Simulation summary

| crystal | symmetry | functional | volume [Å³/atom] | experimental value |
|---|---|---|---|---|
| ZrVF6 | Imma | r²SCAN+U | 21.0 | ZrVF6 (Fm-3m): volume = 16.74 Å³/atom (diffraction) |
| ZrMnFeSi2 | I-4m2 | DFT-r2SCAN | 14.4 | - |
| B2 AgCd | - | DFT-r2SCAN | 18.7 | volume = 18.46 Å³/atom (diffraction) |
| tetragonal Cr2 F6 Li1 | P42nm, tetragonal | r²SCAN+U | 11.3 | - |